Simulation summary

Within r2SCAN+rVV10, Na3ScBr6 in P-31c (at 300 K) is found to have a κ_lat of 0.55 W/(m·K), a lattice contribution to thermal conductivity in the isotopically pure limit of 0.55 W/(m·K), a lattice thermal conductivity at a crystallite size of 100 nm of 0.47 W/(m·K), a lattice thermal diffusivity (D_lat) of 0.40 mm²/s, an isochoric heat capacity per unit volume of 1.38 MJ/(m³ K) and an anharmonic phonon line width in % of frequency (heat-capacity-weighted average) of 6.4.
xenotime yttrium orthophosphate in I41/amd, #141 (at 300 K) was studied in r2SCAN, where its κph ∥ a equals 15 W/(m·K), its b-direction phonon thermal conductivity kph equals 15 W/(m·K) and its κ_lat (c axis) equals 23 W/(m·K). In the lab, it shows a thermal conductivity of 12.02 W/(m K) (polycrystal, 98% dense, 293 K, from thermal diffusivity and specific heat).
MnRuSe2 in P-4m2, #115 (at 600 K) was studied in r2SCAN+rVV10 (remark: metallic, and in good metals electrons carry most of the heat; the lattice part leaves out scattering by electrons, so may be too high), where its κ_lat equals 4.4 W/(m·K), its lattice contribution to thermal conductivity in the isotopically pure limit equals 4.4 W/(m·K), its lattice thermal conductivity at a crystallite size of 100 nm equals 3.1 W/(m·K), its lattice thermal diffusivity (D_lat) equals 2.2 mm²/s, its isochoric heat capacity per unit volume equals 1.99 MJ/(m³ K) and its anharmonic phonon line width in % of frequency (heat-capacity-weighted average) equals 2.4.
Within r2SCAN, Ca2HfO4 in Pbca, #61 (at 600 K) is found to have a κ_lat of 2.8 W/(m·K), a lattice contribution to thermal conductivity in the isotopically pure limit of 2.8 W/(m·K), a lattice thermal conductivity at a crystallite size of 100 nm of 2.4 W/(m·K), a lattice thermal diffusivity (D_lat) of 0.99 mm²/s, an isochoric heat capacity per unit volume of 2.84 MJ/(m³ K) and an anharmonic phonon line width in % of frequency (heat-capacity-weighted average) of 4.7.
K2Mn3Cl8 in C2/m (at 300 K) was studied in r2SCAN+U+rVV10, where its κph ∥ a equals 1.1 W/(m·K), its b-direction phonon thermal conductivity kph equals 1.2 W/(m·K) and its κ_lat (c axis) equals 1.5 W/(m·K).
Within r2SCAN+rVV10, Sr2ZnBiP in P21/m, #11 (at 300 K) is found to have a κ_lat of 1.8 W/(m·K), a lattice contribution to thermal conductivity in the isotopically pure limit of 1.8 W/(m·K), a lattice thermal conductivity at a crystallite size of 100 nm of 1.3 W/(m·K), a lattice thermal diffusivity (D_lat) of 1.4 mm²/s, an isochoric heat capacity per unit volume of 1.30 MJ/(m³ K) and an anharmonic phonon line width in % of frequency (heat-capacity-weighted average) of 1.6.
Within r2SCAN+U, Ca2CoTeO6 in P21/c (at 600 K) is found to have a κ_lat of 2.7 W/(m·K), a lattice contribution to thermal conductivity in the isotopically pure limit of 2.7 W/(m·K), a lattice thermal conductivity at a crystallite size of 100 nm of 2.4 W/(m·K), a lattice thermal diffusivity (D_lat) of 0.84 mm²/s, an isochoric heat capacity per unit volume of 3.27 MJ/(m³ K) and an anharmonic phonon line width in % of frequency (heat-capacity-weighted average) of 4.9.
Within r2SCAN, brannerite-type cadmium metavanadate (at 600 K) is found to have a κ_lat of 2.6 W/(m·K), a lattice contribution to thermal conductivity in the isotopically pure limit of 2.6 W/(m·K), a lattice thermal conductivity at a crystallite size of 100 nm of 2.4 W/(m·K), a lattice thermal diffusivity (D_lat) of 0.82 mm²/s, an isochoric heat capacity per unit volume of 3.16 MJ/(m³ K) and an anharmonic phonon line width in % of frequency (heat-capacity-weighted average) of 6.7.
Cu2ScGaO4 in P-3m1, #164 (at 300 K) was studied in r2SCAN, where its κ_lat equals 17 W/(m·K), its lattice contribution to thermal conductivity in the isotopically pure limit equals 17 W/(m·K), its lattice thermal conductivity at a crystallite size of 100 nm equals 9.9 W/(m·K), its lattice thermal diffusivity (D_lat) equals 6.2 mm²/s, its isochoric heat capacity per unit volume equals 2.74 MJ/(m³ K) and its anharmonic phonon line width in % of frequency (heat-capacity-weighted average) equals 2.1.
Within r2SCAN+U, manganese aluminum oxide in Imma, #74 (at 600 K) is found to have a κph ∥ a of 7.0 W/(m·K), a b-direction phonon thermal conductivity kph of 7.1 W/(m·K) and a κ_lat (c axis) of 7.1 W/(m·K).
CdIn4P4Se in R3m (at 300 K) was studied in r2SCAN+rVV10, where its κ_lat equals 13 W/(m·K), its lattice contribution to thermal conductivity in the isotopically pure limit equals 13 W/(m·K), its lattice thermal conductivity at a crystallite size of 100 nm equals 5.9 W/(m·K), its lattice thermal diffusivity (D_lat) equals 8.6 mm²/s, its isochoric heat capacity per unit volume equals 1.46 MJ/(m³ K) and its anharmonic phonon line width in % of frequency (heat-capacity-weighted average) equals 0.82.
Sr3Al3NbSi2O14 in P321 (at 600 K) was studied in r2SCAN, where its κph ∥ a equals 1.6 W/(m·K), its b-direction phonon thermal conductivity kph equals 1.6 W/(m·K) and its κ_lat (c axis) equals 2.0 W/(m·K).
Within r2SCAN+rVV10, Ba3Te2S in P-3m1 (at 300 K) is found to have a κph ∥ a of 3.1 W/(m·K), a b-direction phonon thermal conductivity kph of 3.1 W/(m·K) and a κ_lat (c axis) of 3.8 W/(m·K).
Within r2SCAN, lithium orthothiophosphate in Pmn21, #31 (at 600 K) is found to have a κ_lat of 2.1 W/(m·K), a lattice contribution to thermal conductivity in the isotopically pure limit of 2.1 W/(m·K), a lattice thermal conductivity at a crystallite size of 100 nm of 1.7 W/(m·K), a lattice thermal diffusivity (D_lat) of 1.1 mm²/s, an isochoric heat capacity per unit volume of 2.00 MJ/(m³ K) and an anharmonic phonon line width in % of frequency (heat-capacity-weighted average) of 5.3.
Within r2SCAN, CeCrS3 in Pnma (at 600 K) is found to have a κ_lat of 2.3 W/(m·K), a lattice contribution to thermal conductivity in the isotopically pure limit of 2.3 W/(m·K), a lattice thermal conductivity at a crystallite size of 100 nm of 1.9 W/(m·K), a lattice thermal diffusivity (D_lat) of 1.1 mm²/s, an isochoric heat capacity per unit volume of 2.08 MJ/(m³ K) and an anharmonic phonon line width in % of frequency (heat-capacity-weighted average) of 2.4.
Within r2SCAN, monoclinic SrBiO3 (at 300 K) is found to have a κph ∥ a of 1.9 W/(m·K), a b-direction phonon thermal conductivity kph of 1.8 W/(m·K) and a κ_lat (c axis) of 1.9 W/(m·K).
monoclinic germanium phosphide (at 600 K) was studied in r2SCAN+rVV10, where its κph ∥ a equals 3.5 W/(m·K), its b-direction phonon thermal conductivity kph equals 23 W/(m·K) and its κ_lat (c axis) equals 5.0 W/(m·K).
Within r2SCAN, SrZnAsO in P-3m1 (at 600 K) is found to have a κph ∥ a of 4.5 W/(m·K), a b-direction phonon thermal conductivity kph of 4.5 W/(m·K) and a κ_lat (c axis) of 2.9 W/(m·K).
La3AlVSe7 in P63, #173 (at 300 K) was studied in r2SCAN+rVV10, where its κph ∥ a equals 1.1 W/(m·K), its b-direction phonon thermal conductivity kph equals 1.1 W/(m·K) and its κ_lat (c axis) equals 1.9 W/(m·K).
Within r2SCAN, Ca3IrO6 in R-3, #148 (at 300 K) is found to have a κ_lat of 7.5 W/(m·K), a lattice contribution to thermal conductivity in the isotopically pure limit of 7.5 W/(m·K), a lattice thermal conductivity at a crystallite size of 100 nm of 4.3 W/(m·K), a lattice thermal diffusivity (D_lat) of 3.2 mm²/s, an isochoric heat capacity per unit volume of 2.36 MJ/(m³ K) and an anharmonic phonon line width in % of frequency (heat-capacity-weighted average) of 1.5.
monoclinic silicon pyrophosphate (at 600 K) was studied in r2SCAN, where its κph ∥ a equals 5.0 W/(m·K), its b-direction phonon thermal conductivity kph equals 3.6 W/(m·K) and its κ_lat (c axis) equals 4.5 W/(m·K).
Ag3SnP7 in P21/m, #11 (at 300 K) was studied in r2SCAN, where its κ_lat equals 2.9 W/(m·K), its lattice contribution to thermal conductivity in the isotopically pure limit equals 2.9 W/(m·K), its lattice thermal conductivity at a crystallite size of 100 nm equals 1.6 W/(m·K), its lattice thermal diffusivity (D_lat) equals 1.6 mm²/s, its isochoric heat capacity per unit volume equals 1.81 MJ/(m³ K) and its anharmonic phonon line width in % of frequency (heat-capacity-weighted average) equals 1.6. As measured, it has a thermal conductivity of 1.5 W/(m K) (polycrystal, 295 K, less the electrons' part, lattice part of the measured thermal conductivity).
Within r2SCAN, AgGeF6 in P-1, #2 (at 300 K) is found to have a κ_lat of 3.2 W/(m·K), a lattice contribution to thermal conductivity in the isotopically pure limit of 3.2 W/(m·K), a lattice thermal conductivity at a crystallite size of 100 nm of 2.6 W/(m·K), a lattice thermal diffusivity (D_lat) of 1.2 mm²/s, an isochoric heat capacity per unit volume of 2.62 MJ/(m³ K) and an anharmonic phonon line width in % of frequency (heat-capacity-weighted average) of 3.7.
HgZn2O3 in Fdd2 (at 300 K) was studied in r2SCAN, where its κph ∥ a equals 1.6 W/(m·K), its b-direction phonon thermal conductivity kph equals 1.3 W/(m·K) and its κ_lat (c axis) equals 1.7 W/(m·K).